First-principles data

Compound, Symmetry, Case, observed, Method, Remark, Result
Hf₂CBi, P6₃/mmc, -, -, DFT-r2SCAN, -, ratio of absorption cross-section to particle volume for a small sphere suspended in water at wavelengths of 400 to 700 nm 19 μm²/μm³; ratio of absorption cross-section to particle volume for a small sphere suspended in water at wavelengths of 700 to 1350 nm 5.2 μm²/μm³
Pd₃Se, Cmcm, -, -, DFT-r2SCAN, -, "plasma frequency 3.59 eV; root-mean-square Fermi velocity 4.08 ×10⁵ m/s; resistivity–mean free path product (ρλ) 17.0 ×10⁻¹⁶ Ω m²; ħω_p,min 3.42 eV; largest principal plasma frequency 3.75 eV; figure of merit ρλ along the optimal transport axis 16.0 ×10⁻¹⁶ Ω m²"
ThAu, Cmcm, -, -, DFT-r2SCAN, -, formation energy from the elements -0.67 eV/atom
(010)-oriented Na₂CrF₄ surface, P2₁/c, 9.4 Å thin film, -, DFT-PBEsol, -, surface ionization potential (IP) 2.73 eV
FeO, Fm3̄m, -, "ordered moment 4.03 μB (for Fe, for the composition Fe₀.₉₉O, at 8 K, by neutron diffraction, on a powder)", r²SCAN+D4, -, local spin moment on Fe 3.41 μ_B
Mg₃Ni₄Pd₂Sb₃, Imm2, -, -, BLYP, -, volume 16.9 Å³ per atom
"I-42d AgAlSe2(103) on I-42d AgGaSe2(103), fit 4", -, -, -, r²SCAN+rVV10 with HSE06 band edges, not checked against measurements, ΔEv (AgAlSe₂ relative to AgGaSe₂) -0.30 eV; ΔEc (AgAlSe₂ relative to AgGaSe₂) 0.62 eV
ordered Ba₀.₅Sr₀.₅PbO₃, Imm2, -, -, DFT-PBEsol, -, formation energy from the elements -1.78 eV/atom
Cs2LiEuI6, Fm-3m, -, -, r²SCAN+rVV10, -, Fermi-level density of states 0.66 per eV per atom
GaN, -, As incorporated on the N sublattice adjacent to Li incorporated on the Ga sublattice, -, DFT-HSE06, As_N–Li_Ga(+4) can rearrange into a lower defect; As_N–Li_Ga(+4) may not be converged; As_N–Li_Ga(+2) can rearrange into a lower defect; As_N–Li_Ga(+2) has rearranged away from the named sites; As_N–Li_Ga can rearrange into a lower defect; a lower state of As_N–Li_Ga(+4) may be missing, (2+/4+) charge transition level above the VBM 0.21 eV; (2+/4+) charge transition level below the CBM 2.99 eV
Co₃MnS₄, P4̄3m, -, -, r²SCAN+U, without LO-TO splitting, highest-frequency Γ mode without LO–TO splitting 353 cm-1
SrSn (001) (Cmcm)/HfS₂ (0001) (P3̄m1) interface, -, -, -, r²SCAN+rVV10, -, minimum atom–atom distance between film and substrate 2.96 Å; interface dipole potential -1.91 eV